First-principles data

Calculations on CaLaPdGe2 in C2/m, no. 12 with DFT-r2SCAN yield a distance between nearest germanium atoms of 2.57 angstrom, a Pd–Ge nearest-neighbor distance of 2.58 angstrom, a Ca–Ge nearest-neighbor distance of 3.07 angstrom and a La–Ge nearest-neighbor distance of 3.11 angstrom. Calculations on InAl2PAs2 in Immm, no. 71 with vdW-DF3-opt2 yield a DOS within ~0.2 eV of E_F of 0.392 states/eV per atom. With r2SCAN+rVV10, we obtain for Rb2Pb2Te2S in C2/m a Pb–S nearest-neighbor distance of 2.75 angstrom, a Pb–Te nearest-neighbor distance of 3.06 angstrom and a Rb–S nearest-neighbor distance of 3.33 angstrom. With r2SCAN+rVV10 with HSE06 band edges, we obtain for the P2_1/c SrBiO3 (10-1)/P-4m2 InGaAs2 (112) [zincblende (110)] heterojunction, lattice match 4 a valence band lineup (SrBiO3 measured from InGaAs2) of -0.873 eV and a conduction band lineup (SrBiO3 measured from InGaAs2) of -0.342 eV. With r2SCAN+U, we obtain for Mo9O25 in Pc, no. 7 a Mo–O nearest-neighbor distance of 1.74 angstrom. With HSE06 + spin-orbit coupling, we obtain for holes in Zr2TiNi3PdAs4 in Pm, no. 6 a Seebeck coefficient S at T = 900 K and doping concentration 1e+18 cm⁻³ of -12 uV/K, a Seebeck coefficient S at T = 900 K and doping concentration 1e+19 cm⁻³ of -12 uV/K, a Seebeck coefficient S at T = 900 K and doping concentration 1e+20 cm⁻³ of -5 uV/K and a Seebeck coefficient S at T = 900 K and doping concentration 1e+21 cm⁻³ of 32 uV/K. Calculations on RuSb in Pnma with r2SCAN+rVV10, with independent particles yield an extinction coefficient k of the film at 365 nm of 1.89 and a n_film(365 nm) of 3.18. With r2SCAN+rVV10, we obtain for Ba2SiTe4 in P2_1/m, no. 11 a Si–Te nearest-neighbor distance of 2.50 angstrom and a Ba–Te nearest-neighbor distance of 3.46 angstrom. With r2SCAN+rVV10 with HSE06 band edges, we obtain for the I4/mcm Ba3SiO5 (001)/P4/nmm WO3 (001) heterojunction a valence band lineup (Ba3SiO5 measured from WO3) of 1.35 eV and a conduction band lineup (Ba3SiO5 measured from WO3) of 4.63 eV. Calculations on NdNi5Sn in P63/mmc with DFT-r2SCAN yield a density of states at the Fermi level of 0.67 per eV per atom. With DFT-r2SCAN, we obtain for KDy(CO3)2 in C2/c an incompressibility of 64 GPa. With DFT-r2SCAN, we obtain for a MnAl10(111) slab in Fd-3m, no. 227 (terminated by 3 Al over 3 Al and 3 Al and, on the other side, terminated by 6 Al over 3 Al) a mean surface energy γ of 0.99 J/m^2 and a directionally averaged mean tensile surface stress f of 2.2 N/m. With DFT-r2SCAN, we obtain for EuY(BO3)2 in R-3, no. 148 a conduction-band effective mass of 17.00 m_0. Calculations on Sr3Ta2MoO9 in P-3m1, no. 164 with r2SCAN+U (remark: metallic, and in good metals electrons carry most of the heat) yield a ratio of bulk to shear moduli (K/G) of 2.07, a longitudinal elastic wave velocity (v_l) of 6.43 km/s, a shear sound velocity of 3.49 km/s, a Debye sound velocity v_D of 3.89 km/s, a Debye temperature T_D of 490 K and a minimum lattice contribution to the thermal conductivity of 1.3 W/m·K. Calculations on substitutional W on the Ti site (WTi) in TiMo2Si2C5 in R3m, no. 160 (site fraction 1/4) with r2SCAN+SOC yield a DOS within ~0.4 eV of E_F of 0.342 states/eV per atom. Calculations on Cs2TlYbF6 in Fm-3m, no. 225 with DFT-r2SCAN yield an average QTAIM atomic volume of Cs of 37.8 Å^3, an average QTAIM atomic volume of Tl of 27.4 Å^3, an average QTAIM atomic volume of Yb of 11.9 Å^3 and an average QTAIM atomic volume of F of 17.5 Å^3. Calculations on CaPdZnGa in R3m, no. 160 with DFT-PBEsol yield a DOS within ~0.2 eV of E_F of 0.501 states/eV per atom, an average band velocity magnitude at E_F of 6.016 10⁵ m/s, a G_VRH of 28.31 GPa, an E_Hill of 73.53 GPa, a C11 of 146.5 GPa and a C12 of 75.64 GPa. Calculations on In2Ga3 in R-3m with DFT-r2SCAN yield an average volume per atom of 21.8 Å^3/atom. With r2SCAN+U+rVV10, we obtain for FrCoBr3 in P6_3/mmc, no. 194 a Co–Br nearest-neighbor distance of 2.61 angstrom and a Fr–Br nearest-neighbor distance of 3.80 angstrom. With DFT-r2SCAN, we obtain for Mg5Si3 in P4/ncc, no. 130 a real part ε_1 of the complex permittivity for 633 nm light of 10 and a dielectric loss factor ε″ at 633 nm wavelength of 29. Calculations on Ca3SeSi2C in Cmmm with DFT-HSE06 (remark: doubtful: the cell and its end members may not have kept one structure) yield an E_mix (ref. Ca3SeC3 and Ca3SeSi3, both Cmmm) of 25.73 meV atom⁻¹. With r2SCAN+rVV10 with HSE06 band edges, we obtain for the interface between Ni (001) and PbWO4 (001) (scheelite type) a Φ_Bn of 1.52 eV. Experimentally, Mo2N (I41/amd) has a formation enthalpy of -81.9 kJ/mol (at 298 K, by combustion calorimetry). With BEEF-vdW, we obtain for tetragonal dimolybdenum nitride a heat of formation of -0.20 eV/atom. Calculations on the P6/mmm YB2 (11-20)/Fm-3m PbS (100) interface with r2SCAN+rVV10 yield a minimum distance across the interface d_min of 1.93 angstrom. Calculations on Sc2UO6 in P4_2/mnm, no. 136 with DFT-r2SCAN yield an electron density-of-states effective mass of 26 m_0, an effective density of states at the conduction band edge at 300 K of 3.3e+21 per cm³, an E_CB2 − E_CB1 of 0.00 eV, a hole effective mass of 2.1 m_0, a valence-band density-of-states effective mass of 4.5 m_0 and an effective DOS N_v (T = 300 K) of 2.4e+20 per cm³. Calculations on Sn4CGe3 in P3m1, no. 156 with HISS (remark: doubtful) yield a DOS within ~0.2 eV of E_F of 0.079 states/eV per atom. Calculations on In0.375Al0.625Sb/In0.8125Al0.1875As on GaSb(001) with HSE06 + spin-orbit coupling yield a conduction band lineup (In0.8125Al0.1875As measured from In0.375Al0.625Sb) of -1.156 eV, a valence band lineup (In0.375Al0.625Sb measured from In0.8125Al0.1875As) of 0.524 eV, a calculated bandgap of In0.375Al0.625Sb of 1.180 eV and a calculated bandgap of In0.8125Al0.1875As of 0.548 eV. With DFT-r2SCAN, we obtain for Y4C5 in Pbam, no. 55 an Y-4d N(E_F) per eV per Y atom of 0.46 and a C-2p N(E_F) per eV per C atom of 0.22. With PET-OMat-S (machine-learned potential), we obtain for Ag2CdSnSe3Te in Amm2, no. 38 a transverse sound velocity v_t of the polycrystalline aggregate of 1.438 km/s and a Debye characteristic temperature from elastic data of 154.4 K. Calculations on La3RuRh in P2_1/c, no. 14 with DFT-r2SCAN yield an EFG tensor eigenvalue V_zz for Ru of -9.83 ×10²¹ V/m², an EFG asymmetry parameter η at the Ru site of 0.54, an abs(C_Q) for Ru of 109 MHz, a highest-frequency Ru NQR line of 31.2 MHz, an EFG tensor eigenvalue V_zz for Rh of 5.16 ×10²¹ V/m² and an EFG asymmetry parameter η at the Rh site of 0.88. Calculations on Rb2KNpF6 in P2_1/c, no. 14 with DFT-r2SCAN yield a μ_0M of 0.22 T. With DFT-r2SCAN, we obtain for HfTi4N4 in C2/m, no. 12 an incompressibility of 233 GPa.